Experimentally, unstrained KZnSb (P63/mmc) has a volume of 31.24 Å³/atom (diffraction). KZnSb (P-6m2) (+3% biaxial strain in the (0001) plane) was studied in GGA-PBEsol, where its average volume per atom equals 32 Å³/atom.
rutile-type rhodium dioxide was studied in r²SCAN, where its average DOS within approximately ±0.2 eV of the Fermi level equals 0.592 states/eV per atom.
A two-dimensional crystal of CdCl2-type cobalt chloride (1-layer slab) was studied in rVV10, where its cleavage energy Ecl equals 0.3 J/m^2.
Within r²SCAN, intermetallic EuCuIn4 (No. 63) is found to have a bulk modulus B0 of 55 GPa.
thorium monotelluride (ThTe) (No. 194) was studied in r²SCAN, where its net magnetic moment μ equals 0.0 μB/atom.
Within r2SCAN+rVV10, the cesium palladium thallium germanide CsPd2TlGe2 (No. 99) is found to have an E_form of -0.3 eV per atom.
the yttrium gallium nitride YGaN2 (No. 115) (at 2.5 GPa) was studied in GGA-PBEsol, where its frequency of the lowest Γ-point optical mode (negative values denote imaginary frequencies) equals 161.6 cm^-1.
Within r²SCAN, the potassium aluminum sulfide KAlS2 (No. 140) is found to have a ρ of 2.35 g/cm3, a decomposition energy ΔEd (compound minus competing phases) of 53 meV atom⁻¹ and a cohesive energy (E_coh) of 4.06 eV per atom.
niobium dioxide chloride (NbO2Cl) (No. 11) was studied in r2SCAN+rVV10, where its ρ equals 3.65 g/cm3, its decomposition energy ΔEd (compound minus competing phases) equals 16 meV atom⁻¹ and its cohesive energy (E_coh) equals 5.96 eV per atom.
Within r²SCAN, the uranium technetium carbide UTc3C (No. 221) is found to have a total solar absorptance of a smooth, flat surface of 38 %, a LSPR quality factor −ε′/ε″ (λ = 633 nm) of 0.00, a R(633 nm) of 61 %, a daylight transmittance at a film thickness of 10 nm of 11 %, a variation of reflectance R with polarisation at 633 nm of 0 points and a ratio of the two largest principal plasma energies (smaller/larger) of 1.
the copper manganese thorium oxide Cu3Mn4ThO12 (No. 204) was studied in r²SCAN, where its ρ equals 7.02 g/cm3, its cohesive energy (E_coh) equals 5.23 eV per atom and its density of states at the Fermi energy equals 0.21 per eV per atom.
Within r²SCAN, the calcium magnesium cadmium boride CaMg3CdB (No. 164) is found to have a total solar absorptance of a smooth, flat surface of 16 %, a LSPR quality factor −ε′/ε″ (λ = 633 nm) of 2.57, a R(633 nm) of 88 %, a daylight transmittance at a film thickness of 10 nm of 30 % and a variation of reflectance R with polarisation at 633 nm of 1 points.